Measured properties

Experiment gives C5H12ONCl (P21/c, Z = 4, 190 K, diffraction) a unit cell volume of 706.7 Å³.

Experiment gives CrO2 (rutile, P42/mnm, Z = 2, powder XRD) a unit cell volume of 57.08 Å³.

Experiment gives Ca2CuO2Cl2 (K2NiF4 type, I4/mmm, 14 atoms per cell, X-ray diffraction) a unit cell volume of 223.8 Å³.

Experiments find that SnO2 (rutile, P42/mnm, 6 atoms per cell) has a unit cell volume of 71.44 Å³.

Experiment gives Ni3In2S2 (shandite, R-3m, hexagonal axes, Z = 3, 300 K, hexagonal setting, X-ray diffraction) a unit cell volume of 337.9 Å³.

Experiment gives VGe2 (C40 (CrSi2 type), P6222, 9 atoms per cell, metastable, synthesized at high pressure, X-ray powder diffraction) a unit cell volume of 132.7 Å³.

Experiments find that Tb6FeSb2 (Fe2P type, P-62m, 9 atoms per cell, powder XRD) has a unit cell volume of 242.7 Å³.

Experiment gives MgCr2O4 (spinel, Fd-3m, Z = 8) a unit cell volume of 578.8 Å³.

Experiments find that Mn2P (P-62m, Z = 3, Guinier X-ray powder diffraction) has a unit cell volume of 110.8 Å³.

Experiment gives CaIrO3 (Pnma, Z = 4, 295 K, synchrotron powder XRD) a unit cell volume of 229.7 Å³.

Experiment gives TiS2 (C6, P-3m1, Z = 1) a unit cell volume of 57.14 Å³.

Experiment gives GdAl (CsCl type, Pm-3m, Z = 1, X-ray diffraction) a unit cell volume of 51.51 Å³.

Experiments find that DyAl2 (MgCu2 type, Fd-3m, 24 atoms per cell, polycrystal, arc-melted, powder X-ray diffraction) has a unit cell volume of 482.8 Å³.

Experiment gives BaZr4P6O24 (R-3, hexagonal axes, 105 atoms per cell, diffraction) a unit cell volume of 1550 Å³.

Experiments find that SiC (2H (wurtzite), P63mc, 4 atoms per cell) has a unit cell volume of 41.49 Å³.

Experiments find that C4H8O5N2 (P21/c, 76 atoms per cell, 190 K, diffraction) has a unit cell volume of 691.9 Å³.